First-principles data

orthorhombic Cs2SnAs2 (cesium tin arsenide) (Ibam, orthorhombic) by r2SCAN => volume 41 Å^3/atom [experimental value: volume 39.40 Å³/atom (diffraction)]
trigonal WSSe (P-3m1, trigonal), two-dimensional structure, number of layers: 2 by MACE-MPA-0+D3(BJ) (machine-learned potential) => energy of cleavage 0.5 J/m^2
trigonal MgBrI (P3m1, trigonal), +0.8% uniaxial deformation along [11-20] by PET-MAD-S 1.6+D3(BJ) (machine-learned potential) => volume 30 Å^3/atom
AlB2-type TaB2 by MACE-MPA-0 (machine-learned potential) (remark: without LO-TO splitting) => highest-frequency Γ mode without LO–TO splitting 740 cm-1
NbW2S6 (P-3m1), at 3 GPa by r2SCAN+rVV10 => cell length a 3.253 Å, unit-cell edge length c 17.17 Å, calculated density 6.891 g/cm^3, mean nearest-neighbor separation 2.427 Å, average distance from the W site to its 6 nearest neighbors 2.416 Å
cubic RuCoAl2 intermetallic (Fm-3m, cubic), neutral antisite aluminum on the ruthenium sublattice, supercell size: 32 atoms by PBEsol => density of states within about 0.4 eV of the Fermi energy 0.372 states/eV per atom
AlAsO4 (Cmcm) by HSE06 => calculated minimum direct energy gap 5.09 eV
orthorhombic Ta3V2OsIr2 intermetallic (Pmm2, orthorhombic) by r2SCAN => calculated density 16.37 g/cm^3, ΔE vs. competing phases 71 meV per atom, cohesive energy 7.40 eV atom⁻¹, D(E_F) 0.57 per eV per atom
In2O3 (P3121) by RPBE => electron band mass 0.13 m0 [experimental value: In2O3 (cubic, Ia-3): electron mass 0.3 m_e]
Sr(N3)Cl (P21/m), gap: HSE06, wavelength: 589, thickness: 500 by r2SCAN+rVV10 with independent particles and HSE06's gap, at long wavelengths => static refractive index in the independent-particle approximation 1.87, zero-frequency birefringence at the independent-particle level 0.583
monoclinic LaBiTe3 (lanthanum bismuth telluride) (C2/m, monoclinic) by r2SCAN+rVV10 => lowest optic-mode frequency ω_opt,min 32 cm-1, highest zone-centre vibrational frequency including the LO shift 157 cm-1
rocksalt LiBr (Fm-3m, cubic), under 15 GPa by PET-OMAD-S (machine-learned potential) => K_0 72 GPa [experimental value: LiBr (Fm-3m) at ambient pressure: bulk modulus 24.3 GPa (isothermal, static compression)]
rhombohedral LuBSe3 (R-3c, rhombohedral) by WC => harmonic mean of the directional hole effective masses 0.457 m0
rhombohedral CdZnSSe (R3m, rhombohedral) by PBE => volume 25 Å^3/atom
B2 RuAl (Pm-3m), -2% biaxial strain in the (001) plane by PBE => volume 13 Å^3/atom [experimental value: unstrained RuAl (Pm-3m): volume 13.39 Å³/atom (diffraction)]
orthorhombic Lu3InSe6 (lutetium indium selenide) (Fdd2, orthorhombic) by r2SCAN+rVV10 => calculated E_g 1.6 eV